DFT results

monoclinic AgMg3(CO3)4 [C2], at 300 K; DFT-r2SCAN; phonon thermal conductivity (κph): 3.7 W m⁻¹ K⁻¹; kL (no isotope scattering): 3.7 W m⁻¹ K⁻¹; lattice thermal conductivity including grain-boundary scattering (100 nm grains): 2.9 W m⁻¹ K⁻¹; thermal diffusivity of the lattice: 1.5 mm²/s; CV per unit volume: 2.53 MJ/(m³ K); Cv-weighted anharmonic phonon linewidth as % of frequency: 2.0
ilmenite nickel titanate; r2SCAN+U; elastic shear modulus: 92.2 GPa; Young's modulus E: 240 GPa; Poisson coefficient: 0.30; crystal density: 5.07 g/cm³; inverse volume compressibility: 199 GPa; universal anisotropy factor AU: 0.10; vs observed: density 5.097 g/cm³
tetragonal Pd8Ge [I4/mmm]; DFT-r2SCAN; compression modulus: 183 GPa
rhombohedral TiCN2 [R-3m]; DFT-r2SCAN; largest atomic magnetic moment: 0.99 μ_B; spontaneous magnetization: 0.00 T; abs((N_↑ − N_↓)/(N_↑ + N_↓)) at EF: 0.00 %; ferromagnetic stabilization energy relative to the lowest competing magnetic order: -71 meV per magnetic atom
cubic dicalcium stannide [Fm-3m]; HSE06 + spin-orbit coupling; intrinsic carrier conc. (T = 600 K): 2.8e+16 cm⁻³; intrinsic carrier conc. (T = 900 K): 1.2e+18 cm⁻³
monoclinic Cu2Al2Te3Se [C2]; r2SCAN+rVV10; shallow-donor binding energy in the hydrogenic effective-mass approximation: 26.1 meV; aB* of a hydrogen-like donor: 27.8 Å; static relative permittivity εr screening a point charge: 9.9
weberite-type calcium pyroantimonate; DFT-r2SCAN; cell volume per atom: 12.7 Å³/atom; vs observed: Ca2Sb2O7 (Fd-3m): volume 12.27 Å³/atom (diffraction)
orthorhombic AlBN2 [Pmc2_1]; HSE06+BSE; binding energy of the lowest zero-momentum exciton: 0.388 eV; E_opt (first bright exciton): 5.655 eV; refractive index at 589 nm including excitonic effects: 2.213
CaLa2Y2 [R-3m]; DFT-r2SCAN; ratio of absorption cross-section to particle volume for a small sphere suspended in water at wavelengths of 400 to 700 nm: 20 μm²/μm³; ratio of absorption cross-section to particle volume for a small sphere suspended in water at wavelengths of 700 to 1350 nm: 5.1 μm²/μm³
orthorhombic bismuth scandate [Pnma], at 300 K; DFT-r2SCAN; lattice contribution to the thermal conductivity along a within one grain of size 100 nm: 2.1 W m⁻¹ K⁻¹; b-axis lattice thermal conductivity of a single 100 nm grain: 2.1 W m⁻¹ K⁻¹; lattice thermal conductivity along the c axis within a single 100 nm grain: 2.2 W m⁻¹ K⁻¹
non-crystalline N40O20Si40, Eu_Si defect; DFT-HSE06 (remark: this method failed its lab check in oxides; a learned potential made the glass); site-to-site standard deviation of the ε(-1/-2) transition level relative to the valence band maximum: 0.49 eV
monoclinic Ba5Hg [C2/m]; DFT-r2SCAN; plasma energy ħω_p: 1.50 eV; rms electron group velocity at EF: 2.29 ×10⁵ m/s; electrical resistivity times electron MFP: 53.8 ×10⁻¹⁶ Ω m²; minimum unscreened plasma frequency: 1.22 eV; ωp,max: 1.90 eV; electrical resistivity times electron mean free path (ρ·λ) for transport along the best axis: 36.3 ×10⁻¹⁶ Ω m²
monoclinic Nd2B8O15 [P2/c]; DFT-r2SCAN; electron effective mass along the b axis: 2.0 m_e; conduction-band effective mass normal to the (001) plane: 2.3 m_e; electron mass parallel to the a-axis: 5.5 m_e
monazite-type calcium sulfate; DFT-r2SCAN; elastic stiffness constant C11: 148 GPa; elastic stiffness constant C12: 43.0 GPa; elastic stiffness constant C13: 55.0 GPa; elastic stiffness constant C22: 139 GPa; elastic stiffness constant C23: 51.8 GPa; elastic stiffness constant C33: 111 GPa
Co [P4132]; DFT-r2SCAN; plasma energy ħω_p: 4.67 eV; rms electron group velocity at EF: 3.77 ×10⁵ m/s; electrical resistivity times electron MFP: 14.4 ×10⁻¹⁶ Ω m²; spin polarisation of the current: 90 %; vs observed: Co (P63/mmc): plasma energy 3.97 eV (Drude fit by eye to infrared optical constants), product of resistivity and mean free path 12.2 10⁻¹⁶ Ω m² (film, by Fuchs' model, Fuchs-Sondheimer fit of resistivity against thickness)
ZnGeN2 [I-42d]; DFT-r2SCAN; hole conductivity effective mass (directional harmonic mean): 0.446 m_e
monoclinic GaAl2P3 [Cc], H_i defect; DFT-HSE06; trap level Et − Ev (−1/+1): 1.28 eV; trap depth Ec − Et (−1/+1): 1.01 eV
A15 chromium, Pd_Cr defect (12-fold site), 1 in 32; HSE12s (remark: doubtful: the cell isn't fully relaxed); average DOS within approximately ±0.4 eV of the Fermi level: 0.429 states/eV per atom
Ti6PdSn2 [P-62m]; DFT-PBEsol; compression modulus: 129 GPa
monoclinic Co2Al9(001) contact on tetragonal PrSF(001); r2SCAN+rVV10 with HSE06 band edges (remark: this method failed a lab check: a barrier's change between two metals on one substrate; 4f levels left out); n-SBH: -0.273 eV; p-SBH: 2.35 eV
tetragonal VMn6Ge [P4/mmm]; DFT-r2SCAN; ε2^inter(3 eV): 13; ε2^inter(5 eV): 11
Mg2SSe [R-3m], at 2.5 GPa; DFT-PBEsol; minimum optical phonon frequency ω_min at the Γ point (imaginary modes negative): 147.3 1/cm; average lattice thermal conductivity at 300 K: 7.643 W m⁻¹ K⁻¹; lattice thermal conductivity κ⊥ (normal to c) at 300 K: 7.503 W m⁻¹ K⁻¹; lattice thermal conductivity κL along c at 300 K: 7.922 W m⁻¹ K⁻¹; Tr(κL)/3 at 300 K with zero isotopic mass variance: 7.938 W m⁻¹ K⁻¹
hexagonal Rb5AuP2 [P6_3/mmc]; r2SCAN+rVV10; cell volume per atom: 35.4 Å³/atom
tetragonal ZnMnGa4S8 [P-4]; DFT-r2SCAN; vibrational free energy F_vib at T = 50 K: 42 meV atom⁻¹; vibrational free energy F_vib at T = 100 K: 39 meV atom⁻¹; vibrational free energy F_vib at T = 200 K: 24 meV atom⁻¹; vibrational free energy F_vib at T = 298 K: -1 meV atom⁻¹; vibrational free energy F_vib at T = 600 K: -118 meV atom⁻¹; vibrational free energy F_vib at T = 1000 K: -331 meV atom⁻¹